First-principles data

We ran PBE on SiAs₂O₄F₂ (P1) and found that its ρ_calc is 2.46 g/cc, its energy above the convex hull of competing phases is 21 meV per atom and its atomisation energy per atom is 4.80 eV per atom.

We ran MACE-MPA-0 (machine-learned potential) on zinc-blende CdS (F4̄3m) and found that its volume is 26 A^3/atom. Experiment gives CdS (F-43m) a volume of 24.81 Å³/atom (diffraction).

We ran WC on Mo₂AsSb (P6̄m2) and found that its electronic density of states near the Fermi level (within about 0.2 eV) is 0.560 states/eV per atom and its average Fermi velocity is 4.721 10⁵ m/s.

We ran r2SCAN on InGaAs2 (Cm) and found that its maximum phonon frequency at Γ (simulation cell) is 248.1 cm^-1.

When SrSnGeSe₃S (Cc) is calculated with G0W0 with spin-orbit coupling, the calculated energy band gap is 2.2 eV.

We ran r2SCAN+rVV10 on Ac2SnTe4Se3 (Cmcm) and found that its volume is 31 A^3/atom.

We ran r2SCAN+rVV10, from the optical spectrum on Lu₂BiO₂ (lutetium bismuth oxide) (I4/mmm) and found that its Drude plasma frequency is 4.96 eV.

We ran vdW-DF3-opt2 on Bi₂ZnTiO₆ (bismuth zinc titanium oxide) (Cm) and found that its ρ_calc is 7.45 g/cc and its energy above the convex hull of competing phases is 38 meV per atom.

We ran r2SCAN+rVV10 on K2AgP (Cmcm) and found that its orientation-averaged dn/dp is 20.77 10⁻³ per GPa, its maximum stress-optic coefficient is 71.5 per TPa, its highest AO figure of merit for longitudinal acoustic waves is 144.41 10⁻¹⁵ s³/kg and its maximum Brillouin figure of merit n⁷p²/(ρv) is 705 10⁻⁹ m² s/kg.

We ran PBEsol on Ca₃BN₃ (P4/mmm) ((001) biaxial strain, ε = -2.4%) and found that its lattice constant a is 3.435 Å, its lattice constant c is 8.196 Å, its ρ_calc is 2.972 g/cc, its mean nearest-neighbour (NN) spacing is 1.895 Å, its shortest N nearest-neighbour distance is 1.351 Å and its maximum distance from N to its first-shell neighbors is 2.429 Å. In the lab, unstrained Ca3BN3 (P4/mmm) shows a = 3.549, c = 8.214 Å (diffraction).

When LaCoSb₂ (lanthanum cobalt antimonide) (P4/nmm) (double counting: fixed, kelvin: 600) is calculated with PBEsol+DMFT at 600 K with a fixed double counting, the relative DMFT spectral weight of the magnetic ions at the poorer gap edge (taken as 0 for no gap or a gap set by a wide band) is 0.0 %.

We ran PBE+D3(BJ) on a sheet of TaMoSe4 (Pmmn) (1 layer) and found that its energy of cleavage is 0.6 J m-2.

When Tb4N2Se3 (C2/m) is calculated with r2SCAN+rVV10 (remark: 4f moments left out), the magnetic moment per atom is 0.0 μB per atom.

We ran LDA on TaMoN (P4/nmm) and found that its formation energy from the elements is -1.1 eV per atom.

When a (0001)-oriented surface of Sc₂Ti₈As₁₁ (scandium titanium arsenide) (P6̄m2) is calculated with r2SCAN, the work function is 5.8 eV.

When MoNiB2 (Pnma) is calculated with r2SCAN, the formation energy from the elements is -0.4 eV per atom.

We ran r2SCAN on intermetallic Li₃Pd₂Pt (P6̄m2) (wavelength: 633, thickness: 10) and found that its minimum plasma energy over polarizations is 3.34 eV, its power reflection coefficient at 633 nm is 59 %, its localised surface plasmon Q factor (−ε1/ε2) for 633 nm light is 0.73, its L* colour parameter is 80, its red–green coordinate a* is 0.00 and its CIELAB b* is 2.

We ran r2SCAN on ScAuSb (scandium gold antimonide) (F4̄3m) and found that its formation energy from the elements is -0.6 eV per atom.

We ran r2SCAN on ScMoC₂ (scandium molybdenum carbide) (P6̄m2) and found that its volume is 11 A^3/atom.

We ran PBE on palmierite-type K₂Pb(SO₄)₂ and found that its magnetic moment per atom is 0.0 μB per atom.

We ran r2SCAN+rVV10 on intermetallic WPtIn₄ (F222) and found that its magnetic moment per atom is 0.0 μB per atom.

When Ni₃B (nickel boride) (Pnma) (double counting: fixed, kelvin: 600) is calculated with PBEsol+DMFT at 600 K with a fixed double counting, the relative DMFT spectral weight of the magnetic ions at the poorer gap edge (taken as 0 for no gap or a gap set by a wide band) is 0.0 %.

When CsBi₃F₁₀ (cesium bismuth fluoride) (Fm3̄m) is calculated with r2SCAN, the volume is 16 A^3/atom.

When Si(BO₃)Cl (P3̄) is calculated with r2SCAN+rVV10, the area-normalized exfoliation energy is 11.4 meV Å⁻².

We ran r2SCAN on Y₃RuI₃ (yttrium ruthenium iodide) (P2₁/m) and found that its volume is 33 A^3/atom.

When HfClF₃ (Cmcm) is calculated with r2SCAN+rVV10 (remark: without LO-TO splitting), the highest phonon wavenumber at q = 0 (without LO–TO splitting) is 557 cm^-1.

When intermetallic BaPd (Cmcm) is calculated with PET-OMAD-S (machine-learned potential) (remark: without LO-TO splitting), the highest phonon wavenumber at q = 0 (without LO–TO splitting) is 124 cm^-1.

We ran revPBE on C15 CaNi2 (Fd-3m) and found that its electronic density of states near the Fermi level (within about 0.2 eV) is 0.969 states/eV per atom.

We ran r2SCAN on LiIn2Ga (P4/mmm) and found that its ρ_calc is 6.16 g/cc, its atomisation energy per atom is 2.46 eV per atom and its density of states at the Fermi energy is 0.343 per eV per atom.

When NiFe₃O₆ (nickel iron oxide) (Pc) is calculated with r2SCAN+U, the calculated energy band gap is 0.6 eV.

When intermetallic ErScCuZn (P4/nmm) is calculated with PBEsol, the ρ_calc is 7.59 g/cc and the density of states at the Fermi energy is 0.77 per eV per atom.

We ran r2SCAN+rVV10 on Al4CrO5(OH)5 (P21/m) and found that its formation energy from the elements is -2.4 eV per atom.